Calculated properties

LDA run on ordered Cd₀.₇₅Zn₀.₂₅S₀.₂₅Te₀.₂₅Se₀.₅ [Amm2] finished: energy of formation = -0.49 eV/atom
r²SCAN run on Ba2AuZn [P4/mmm] finished: nearest neighbours (Ba–Au) = 3.46 Å, nearest neighbours (Ba–Zn) = 3.52 Å
vdW-DF3-opt2 run on NbO₂ [I4₁/amd] finished: volume = 11.8 Å³/atom; vs expt.: NbO2 (I41/a): volume 11.69 Å³/atom (diffraction)
r²SCAN run on TiRh₄Cd₂Al [P4/mmm] finished: energy of formation = -0.59 eV/atom
PET-OMat-S (machine-learned potential) run on TiNi₄Ge₅ [P4/mmm] finished: volume = 13.7 Å³/atom
r²SCAN run on L12 Mn₃Sb finished: states at the Fermi level = 0.75 per eV per atom
r²SCAN run on ScTiSnN [P63mc] finished: bulk modulus = 134 GPa
r²SCAN run on BaPd₂In₂ [I4/mmm] finished: absorption of a small sphere in water (400 to 700 nm) = 34 μm²/μm³, absorption of a small sphere in water (700 to 1350 nm) = 5.1 μm²/μm³
r²SCAN run on LaSc₂Se₄(131) surface [Cmcm] finished: surface energy = 0.61 J/m2
PBEsol run on Mo₂CuAl [P4/mmm], constrained to the Ti₂CuAl lattice finished: lowest optical phonon at the zone centre (negative if imaginary) = 126.5 cm⁻¹
r²SCAN run on TaW₇ [P4/mmm], neutral tungsten vacancy, Wyckoff 4i, x = 0, y = 0.5, z = 0.25, tungsten-rich growth finished: defect formation energy = 4.00 eV
r2SCAN+U run on Co₃AsO₈ [C2/m] finished: net moment = 0.00 μB/atom
r2SCAN+rVV10 with HSE06's edges run on ZrTi2Ni [Cmcm] finished: Schottky barrier for electrons against GaN(10−10) by r2SCAN+rVV10 with HSE06's edges = 1.21 eV, Schottky barrier for holes against GaN(10−10) by r2SCAN+rVV10 with HSE06's edges = 2.03 eV
band alignment in G0W0 (on r2SCAN's bands) run on beta-Ag₂MoO₄(100) surface finished: surface ionisation energy by G0W0 at the most stable face = 7.15 eV, surface electron affinity by G0W0 at the most stable face = 3.64 eV
the Bethe-Salpeter equation (on r2SCAN's bands, from HSE06's gap) run on BaSF [C2/m], gap: HSE06 finished: photon energy of the first bright exciton (counted from HSE06's gap) = 3.30 eV
r²SCAN run on CaMgPt₂Al [I-4m2] finished: quadrupole coupling size (Mg) = 2.78 MHz, highest NQR line (Mg) = 0.834 MHz, field gradient Vzz (Al) = 0.28 ×10²¹ V/m², field gradient's asymmetry (Al) = 0.00, quadrupole coupling size (Al) = 1.01 MHz, highest NQR line (Al) = 0.302 MHz